Computed values

| formula | space group | experiment | method | remark | bulk/shear modulus ratio | vl [km/s] | transverse wave speed cT [km/s] | mean sound velocity vm [km/s] | Debye temperature θD [K] | minimum lattice thermal conductivity [W/m·K] |
|---|---|---|---|---|---|---|---|---|---|---|
| La₄PtSeS₂ | P2/m | - | r2SCAN+rVV10 | metallic, and in good metals electrons carry most of the heat | 2.27 | 4.19 | 2.21 | 2.47 | 246 | 0.54 |
| Y₂Pt₅Si₂ | P4/mmm | - | r2SCAN | metallic, and in good metals electrons carry most of the heat | 2.88 | 4.34 | 2.11 | 2.37 | 274 | 0.72 |
| altaite (lead monotelluride) | - | longitudinal speed of sound = 2900 m/s (NaCl type), transverse speed of sound = 1559 m/s, mean speed of sound = 1.924 km/s (ultrasonic pulse echo), Debye temperature = 125 K (cubic, single crystal) | r2SCAN+rVV10 | - | 1.63 | 3.17 | 1.84 | 2.04 | 187 | 0.36 |
| ordered Ba₀.₅Sr₀.₅Te₀.₅Se₀.₅ | R3m | - | r2SCAN+rVV10 | - | 1.66 | 3.76 | 2.17 | 2.41 | 217 | 0.41 |
| Cu₆GaGe | Pmm2 | - | r2SCAN | metallic, and in good metals electrons carry most of the heat | 2.70 | 4.97 | 2.47 | 2.78 | 359 | 1.0 |
| platinum(IV) selenide (PtSe₂) | R3̄m | - | r2SCAN+rVV10 | - | 1.95 | 2.90 | 1.60 | 1.78 | 188 | 0.42 |
| Zn2InPN4 | Pmn21 | - | r2SCAN | - | 2.03 | 7.06 | 3.85 | 4.29 | 566 | 1.6 |
| Ge₂Sb₂Se₅ | P3̄m1 | - | r2SCAN+rVV10 | - | 1.51 | 3.67 | 2.18 | 2.41 | 246 | 0.52 |